[HSE06+D3] stage-1 RbC₈: Debye characteristic temperature = 776 K; vs measured: Debye temperature = 361.9 K (calorimetric, low-temperature calorimetry)
[DFT (r2SCAN)] Ag₃AlF₈ (P1): Debye characteristic temperature = 219 K, κ_min = 0.60 W/m-K
[DFT (r2SCAN)] BaCaCu (Cmcm) (remark: metallic, and in good metals electrons carry most of the heat): Debye characteristic temperature = 164 K, κ_min = 0.31 W/m-K
[B3LYP] Ba₂Cu₃O₄Cl₂ (I4/mmm): Debye characteristic temperature = 296 K
[HSE06+D3] Fe3Si (Fm-3m): Debye characteristic temperature = 523 K; vs measured: Debye temperature = 435 K
[hybrid DFT (HSE06)] LuNi₂B₂C (I4/mmm): Debye characteristic temperature = 454 K; vs measured: Debye temperature = 360 K (calorimetric, specific heat)
[hybrid DFT (HSE06)] A15 V3Ga (Pm-3n): Debye characteristic temperature = 475 K; vs measured: Debye temperature = 310 K (0 K, calorimetric, argon-quenched from 1250 °C)